According to M06-SX, RbAsS3 in Immm has a theoretical minimum direct band gap of 2.875 eV. According to r²SCAN+rVV10, ordered InAs₀.₈₇₅P₀.₁₂₅ in F4̄3m has an In RMS displacement per axis at 298 K of 0.113 Å, an As RMS displacement per axis at 298 K of 0.105 Å and a P RMS displacement per axis at 298 K of 0.102 Å. At the DFT (PBEsol) level, Se substituting for In (site 1 of 2) in InSb-IV in Cmcm (1 in 12) shows a density of states N(E) averaged over approximately EF ± 0.4 eV of 0.417 states/eV per atom. At the hybrid DFT (HSE06) level, zinc telluride in Pmmn shows a theoretical bandgap of 2.15 eV. Experiment gives ZnTe (F-43m) a band gap of 2.26 eV. At the a fit to the RPA's screening (on r²SCAN's bands) level, ordered CdTe₀.₂₅Se₀.₅S₀.₂₅ in I4̄2m shows a screening wavenumber of 1.17 Å⁻¹. According to hybrid DFT (HSE06), the boron–boron complex (BSi–BSi) in alpha-quartz silicon dioxide (remark: the host may rearrange around B_Si–B_Si(0)) has a complex binding energy (energy released on pairing) for p-type limit, EF = Ev of 1.48 eV and a complex binding energy (energy released on pairing) for neutral defects of 2.01 eV. According to HSE06 with spin–orbit coupling, ordered Bi₂Te₁.₅Se₁.₅ in Cm has an intrinsic S at 300 K of -27 μV K⁻¹, an intrinsic S at 600 K of -22 μV K⁻¹ and an intrinsic S at 900 K of -28 μV K⁻¹. According to DFT (r2SCAN), IrRh₆Sc in Fm3̄m has a C11 of 396 GPa, a C12 of 189 GPa and a C44 of 180 GPa. According to r²SCAN+U, Na₂MnCO₇P in P2₁/m has an electron effective mass me* along the b direction of 0.80 m_e, an electron effective mass at 7° from the c axis of 15 m_e and an effective mass of electrons at an angle of 7° to the normal of the (100) plane of 19 m_e. According to DFT (r2SCAN), MnCo₂Ge in P4/mmm has an average interband contribution to Im(ε) in the 800–2500 nm range of 25. At the DFT (r2SCAN) level, VBi₂SbO₈ in I4̄ (at 20 GPa) shows a static dielectric constant κ of 47.6. According to PET-OMat-S (machine-learned potential), Pt₆CoW in Fmmm has a mean atomic volume of 15.1 Å³/atom. At the r²SCAN+rVV10 level, C₈H₂₀Br₄N₂Pb in P2₁/c shows a 6p-projected electron count per Pb site in the occupied bands of 1.2, a mean energy of the filled lead 6p states measured from the valence band edge of -2.70 eV, a 2p-projected electron count per C site in the occupied bands of 2.9, a mean energy of the filled carbon 2p states measured from the valence band edge of -4.70 eV, a 4p-projected electron count per Br site in the occupied bands of 5.5 and a mean energy of the filled bromine 4p states measured from the valence band edge of -1.65 eV. According to r²SCAN+U, Sr2Fe2O5 in Ima2 has an average QTAIM atomic volume of Sr of 16.1 Å³, an average QTAIM atomic volume of Fe of 9.1 Å³ and an average QTAIM atomic volume of O of 14.4 Å³. According to DFT (r2SCAN), LiGeF5 in C2/c has a 4s-projected electron count per Ge site in the occupied bands of 0.5, a mean energy of the filled germanium 4s states measured from the valence band edge of -6.93 eV, a 4p-projected electron count per Ge site in the occupied bands of 0.7, a mean energy of the filled germanium 4p states measured from the valence band edge of -3.92 eV, a 2p-projected electron count per F site in the occupied bands of 5.6 and a mean energy of the filled fluorine 2p states measured from the valence band edge of -1.74 eV. At the LAK level, NaCl-type potassium iodide shows a ΔEf of -1.67 eV atom⁻¹. Measurements on it find a formation enthalpy of -327.9 kJ/mol (298 K).